Simulation summary

Calculations on SrRh4Sb2 (P42/mnm, no. 136) with r2SCAN+rVV10 yield a magnetic moment of 0.00 μ_B/atom.

Calculations on InBiO4 (Cmmm, no. 65) (-0.75% (001) biaxial strain) with DFT-r2SCAN yield an a-axis lattice constant of 6.744 Å, a lattice constant b of 6.999 Å, a c-axis length of 3.366 Å, a calculated density of 8.106 g/cm³, an average nearest-neighbor distance of 2.097 Å and a minimum first-shell coordination distance d_min of O of 2.048 Å.

With r2SCAN+rVV10, we obtain for Ni4Bi3(201) surface (Cmcm, no. 63) (spin polarisation off) a surface energy per unit area of 0.78 J/m2.

With HSEsol, we obtain for La2AsPO8 (I-4, no. 82) a calculated bandgap of 6.38 eV.

Calculations on La2Pt3ZnAl4 (P-4m2, no. 115) with DFT-r2SCAN yield an interband contribution to ε_2 at 3 eV of 6.9 and an interband contribution to ε_2 at 5 eV of 8.3.

With DFT-r2SCAN, we obtain for Zn4P6ON12 (I-43m, no. 217) a volume of 11.2 A^3/atom.

Calculations on ScZrRuCu (F-43m) (on the lattice of ScZrRuIr) with sX-LDA (remark: doubtful) yield a Fermi-surface average of v_F of 5.271 10⁵ m/s.

With DFT-r2SCAN, we obtain for LiSc2NbO6 (R3, no. 146) a static dielectric constant ε_0 of 19.6.

Calculations on free holes in TaSbO4 (Pnna, no. 52) with HSE06 + spin-orbit coupling yield a maximum S²σ/τ at room temperature of 13 ×10¹⁰ W/(m K² s), a maximum S²σ/τ at 600 K of 27 ×10¹⁰ W/(m K² s) and a maximum S²σ/τ at 900 K of 37 ×10¹⁰ W/(m K² s).

Calculations on SrLa2Cu3Ag3 (P-62m, no. 189) (uniaxially strained by -1.6% along [11-20]) with TASK yield an electronic density of states near the Fermi level (within about 0.2 eV) of 0.564 states/eV per atom.

With DFT-r2SCAN, we obtain for Ra2NpO2(PO4)2 (C2/m) an electron effective mass m_n* (density of states) of 14 m₀, a 300 K effective density of conduction-band states N_C of 1.3e+21 cm⁻³, an energy of the next same-spin conduction band above the lowest conduction band of 0.00 eV, an absolute energy difference between the majority- and minority-spin conduction band edges of 0.28 eV, a hole DOS mass m_dh of 26 m₀ and a N_V (300 K) of 3.3e+21 cm⁻³.

Calculations on NaMgBr2Cl (Cmcm, no. 63) with DFT-r2SCAN yield a per-atom electron population of the occupied Br(4p) states of 5.7, an occupied Br 4p band centre relative to the VBM of -1.36 eV, a per-atom electron population of the occupied Cl(3p) states of 5.8 and an occupied Cl 3p band centre relative to the VBM of -1.96 eV.

Calculations on GdFe2B2 (I4/mmm, no. 139) with DFT-r2SCAN yield a volume of 12.3 A^3/atom.

With r2SCAN+U, we obtain for HoCrTeO6 (P-31c, no. 163) (at 300 kelvin) a phonon frequency below which 50% of the heat is carried for a grain size of 100 nm of 91 cm⁻¹ and a phonon frequency below which 90% of the heat is carried for a grain size of 100 nm of 318 cm⁻¹.

With r2SCAN+rVV10 shifted to the HSE06 gap, we obtain for CdZnTe2 (Cm) a calculated blueshift of the absorption onset from the bandgap of 0.09 eV, an energy at which direct absorption first reaches 10 per micrometre of 3.14 eV, a direct optical absorption coefficient α at λ = 589 nm of 2.7 per μm and an ideal solar cell efficiency for a 0.5 μm thick absorber with direct absorption only of 23.1 %.

With DFT-r2SCAN, we obtain for Y6PtSe3S2 (C2/m, no. 12) a per-atom electron population of the occupied Y(4d) states of 2.1, a per-atom electron population of the occupied Pt(5d) states of 8.9, a mean energy of the filled platinum 5d states measured from the Fermi level of -3.81 eV, a per-atom electron population of the occupied Se(4p) states of 4.7, a mean energy of the filled selenium 4p states measured from the Fermi level of -4.81 eV and a per-atom electron population of the occupied S(3p) states of 4.7.

With DFT-HSE06, we obtain for SrBe2P2 (I4/mmm) an a-axis lattice constant of 3.664 Å, a c-axis length of 12.45 Å, a calculated density of 3.331 g/cm³, an average nearest-neighbor distance of 2.416 Å and a shortest interatomic distance d_min of 2.224 Å.

Calculations on RbAlCl6 (P1, no. 1) with DFT-PBEsol (remark: doubtful) yield a harmonic mean of the directional hole effective masses of 6.045 m₀.

Calculations on hcp In (P63/mmc) with HISS yield a volume of 26.5 A^3/atom. When In (I4/mmm) is measured, the volume is 25.49 Å³/atom (diffraction).

With DFT-r2SCAN, we obtain for FePt4 (I4/m) a maximum local magnetic moment of 3.46 μB, a magnetization of 0.75 T, a modulus of the electron spin polarization P(E_F) of 58 % and a FM stabilisation energy against the most favourable competing order of 73 meV per magnetic atom.

With DFT-PBEsol, we obtain for AlAgCu2 (P4mm, no. 99) a volume of 13.5 A^3/atom.

Calculations on the Ga0.5Al0.5N–In0.25Al0.625Ga0.125N heterointerface (substrate: GaN(0001)) with HSE06 + spin-orbit coupling yield a conduction band offset of the second layer with respect to the first layer of -0.593 eV, a calculated bandgap of the first layer of 4.12 eV and a calculated bandgap of the second layer of 3.34 eV.

Calculations on ZrNiIn5 (P4/mmm, no. 123) with DFT-r2SCAN yield a 11 component of the elastic stiffness tensor in Voigt notation of 134 GPa, a 12 component of the elastic stiffness tensor in Voigt notation of 42.7 GPa, a 13 component of the elastic stiffness tensor in Voigt notation of 75.8 GPa, a 33 component of the elastic stiffness tensor in Voigt notation of 116 GPa, a 44 component of the elastic stiffness tensor in Voigt notation of 18.8 GPa and a 66 component of the elastic stiffness tensor in Voigt notation of 39.9 GPa.

With r2SCAN+rVV10 with HSE06 band edges, we obtain for Pm-3n Nb3Te(100) on I4/mcm Ba3TiS5(001) (remark: this method failed a lab check: a barrier's change between two metals on one substrate) a Φ_Bn of 0.248 eV and a Φ_Bp of 1.96 eV.

Calculations on TiGe2O6(112) surface (Pbcn, no. 60) with DFT-r2SCAN yield a surface energy per unit area of 1.19 J/m2.

With DFT-r2SCAN, we obtain for Sr3Cu2Cd2P4 (P-3m1) a mean Bader charge on strontium atoms of 1.44 e, a mean Bader charge on copper atoms of -0.04 e, a mean Bader charge on cadmium atoms of 0.55 e and a mean Bader charge on phosphorus atoms of -1.33 e.

Calculations on BaMg30B42 (P-62m) with DFT-r2SCAN yield a volume of 12.2 A^3/atom.

With DFT-HSE06, we obtain for MgCdSn2As4(110) surface (I-4, no. 82) (terminated by CdSnAs2 over MgSnAs2, from the bulk band edges) a surface ionisation energy of 5.43 eV.

Calculations on Cs4(HSeO4)(HSO4)3 (P1) with DFT-r2SCAN yield an electron band mass of 1.30 m₀.

With r2SCAN+U, we obtain for K3Ni2PaO6 (C2/m, no. 12) an electron band mass of 31.00 m₀.

With r2SCAN+rVV10, we obtain for Y6PTe3Se2 (C2/m, no. 12) a wavelength at the reflectance minimum of 410 nm and a reflectance R(λ_dip) of 19 %.

Calculations on the 99Ru Mössbauer spectrum of YRuZn2 (P21/m) with DFT-r2SCAN yield an isomeric shift of ruthenium referred to Ru metal of -0.25 mm/s, an eQV_zz(Ru) of 0.88 mm/s, an electric field gradient V_zz at Ru of 11.3 ×10²¹ V/m² and a η_Q(Ru) of 0.36.